Calculated properties

Task: estimate the r²SCAN result for AuSc3O6 (P-1).
Answer: atomic volume 11.5 Å³/atom

Task: estimate the r²SCAN result for Zn5Te4S (R3m).
Answer: atomic volume 26.8 Å³/atom

Task: estimate the r²SCAN result for hexagonal VCo3 (P63/mmc, no. 194).
Answer: atomic volume 10.8 Å³/atom
In experiments on VCo3 (P6/mmm), the volume is 11.21 Å³/atom (diffraction).

Q: What does r²SCAN give for monoclinic Ti24Nb25Ge23 (Pm, no. 6)?
A: The atomic volume is 16.9 Å³/atom.

Q: What does LDA give for trigonal LaAg2InO4 (P-3m1, no. 164)?
A: The atomic volume is 16.7 Å³/atom.

Q: What does r2SCAN+SOC give for tetragonal Ta8Al (I4/mmm, no. 139)?
A: The atomic volume is 17.8 Å³/atom.

Task: estimate the PBEsol result for herzenbergite (SnS) (uniaxial [001] strain of +2%) (remark: doubtful: it relaxed to a cell whose proportions differ from the given one's by over 8%).
Answer: atomic volume 23.7 Å³/atom
Measurements on unstrained SnS (Pnma) find a volume of 24.19 Å³/atom (diffraction).

Q: What does r²SCAN give for BaAlSn (Pnma)?
A: The atomic volume is 32.0 Å³/atom.

Q: What does r²SCAN give for PtP2O6 (Pmna)?
A: The atomic volume is 13.6 Å³/atom.

Task: estimate the r²SCAN result for trigonal Mg2SnS4 (P-3m1, no. 164).
Answer: atomic volume 21.8 Å³/atom

Task: estimate the PBEsol result for V2RhC (P63/mmc).
Answer: atomic volume 11.2 Å³/atom

Task: estimate the PBEsol result for Sr2Pd (I4/mmm).
Answer: atomic volume 33.0 Å³/atom